Computed values

LiHSe [Ama2, No. 40] by r²SCAN+rVV10 => theoretical min. direct gap 3.08 eV
PtS [P42/mmc] by HSE06@PBE => theoretical Eg 1.58 eV; vs observed: band gap 0.64 eV (tetragonal, B17, polycrystal, thermal gap, p-type)
NaFe4ScO8 [R3m] by r2SCAN => largest local moment 3.81 μ_B, μ_0M_s 0.00 T, lowest energy among non-FM spin configurations, referenced to FM -155 meV per magnetic atom
Lu [P6_3/mmc, No. 194], P = 4 GPa by r2SCAN => volume per atom 26.9 Å³ per atom; vs observed: Lu (P63/mmc) at ambient pressure: volume 29.69 Å³/atom (diffraction)
MnRuO3 [R-3], double counting: fixed, kelvin: 600 by PBEsol+DMFT at 600 K with a fixed double counting, paramagnetic => gap in the paramagnetic DMFT spectral function 0.0 eV, maximum single-axis long-lived local moment of the paramagnetic phase from DMFT 4.6 μ_B, largest DMFT instantaneous on-site magnetic moment (z component) 4.65 μ_B
TiBeSi [Pnma, No. 62] by r2SCAN => mass density 3.84 g cm⁻³, formation energy with respect to competing phases -41 meV atom⁻¹, crystal binding energy relative to isolated atoms 4.97 eV/atom, density of states at the Fermi level 0.28 per eV per atom
RbIBr2 [Pnma] by an independent-particle absorption spectrum (r²SCAN+rVV10, shifted to HSE06's gap) => refractive-index anisotropy at 589 nm 0.928, index of refraction n for 589 nm light 2.29, theoretical offset of the absorption edge above Eg 0.03 eV
cubic perovskite LaAlO3, +3% equibiaxial strain in (111) by PBE+D3(BJ) => volume per atom 11.3 Å³ per atom; vs observed: unstrained LaAlO3 (Pm-3m): volume 11.08 Å³/atom (diffraction)
LiCdInS2 [R3m, No. 160] by r2SCAN => static k value 17.2
LaBeBO4 [I-4, No. 82] by HSE06 => theoretical Eg 6.83 eV
Sr2SnGeO6 [R-3, No. 148] by r2SCAN => theoretical Eg 2.07 eV
RaCd2As2 [P-3m1, No. 164] by HSEsol => formation enthalpy -0.69 eV/atom
C15 LaIr2 by PBEsol (remark: doubtful) => density of states N(E) averaged over approximately EF ± 0.2 eV 0.534 states/eV per atom
PbZn4Se5 [Imm2, No. 44] by MACE-MPA-0 (machine-learned potential) (remark: without LO-TO splitting) => highest phonon wavenumber at q = 0 (without LO–TO splitting) 206 cm^-1
Cu3In2Ga [P6/mmm] by phonons alone in PBEsol, at 300 K => electron mean free path at 300 K 13.9 nm
LaAu4Sb2 [R-3m, No. 166] by r2SCAN => volume per atom 23.4 Å³ per atom